| Formula | Space group | System | experiment | Functional | Remark | Coefficient of the T-linear term in the electronic heat capacity [mJ/(mol K²)] |
|---|---|---|---|---|---|---|
| cubic MoSrO<sub>3</sub> | - | - | MoSrO3 (Imma): Sommerfeld coefficient 7.9 mJ/(mol K²) (roughly, from the heat capacity, on single crystals) | PBEsol+DMFT | - | 7.545 |
| TaCo | Pmma | on the lattice of TaIr | - | PBEsol+DMFT | - | 7.824 |
| GaNiAu<sub>2</sub> | P4/mmm | - | - | PBEsol+DMFT | - | 7.084 |
| kotulskite (PdTe) | P63/mmc | -2.25% uniaxial strain along [0001] | PdTe (P63/mmc): Sommerfeld coefficient 6.3 mJ/(mol K²) (below 10 K, from the heat capacity, on a polycrystal) | PBEsol+DMFT | - | 2.722 |
| CoB | Cmcm | - | CoB (Pnma): Sommerfeld coefficient 0.66 mJ/(mol K²) | PBEsol+DMFT | - | 1.958 |
| W3VSe8 | P-6m2 | - | - | PBEsol+DMFT | - | 14.62 |
| Ta2Nb | P-3m1 | (10-10) surface, 4.0 Å film | - | PBEsol+DMFT | - | 14.445 |
| Zn<sub>3</sub>Au<sub>4</sub>Ti | Cmmm | - | - | PBEsol+DMFT | - | 11.168 |
| TiGe<sub>2</sub> | P6<sub>2</sub>22 | - | - | PBEsol+DMFT | - | 3.645 |
| Fe<sub>2</sub>CaSiP | - | (100) slab, about 8 Å thick, with Y for the outermost Ca | - | PBEsol+DMFT | doubtful: the cells may differ in a second way, such as a distortion that only some of them made, so their differences needn't come from the stated change | 22.815 |
| Ba2CoGa | R3m | - | - | PBEsol+DMFT | - | 11.332 |
| MnGe | P2<sub>1</sub>3 | -2% biaxial strain in the (111) plane | unstrained MnGe (P213): Sommerfeld coefficient 16 mJ/(mol K²) | PBEsol+DMFT | - | 17.762 |
| FeLa<sub>2</sub>Ge<sub>4</sub> | Amm2 | - | - | PBEsol+DMFT | - | 31.703 |
| NiPtAl4 | P4/mmm | - | - | PBEsol+DMFT | - | 5.784 |
| VAuTe<sub>2</sub> | R-3m | at 15 GPa | - | PBEsol+DMFT | - | 5.128 |
| In<sub>2</sub>NbZr<sub>3</sub>C<sub>2</sub> | P3m1 | - | - | PBEsol+DMFT | - | 7.056 |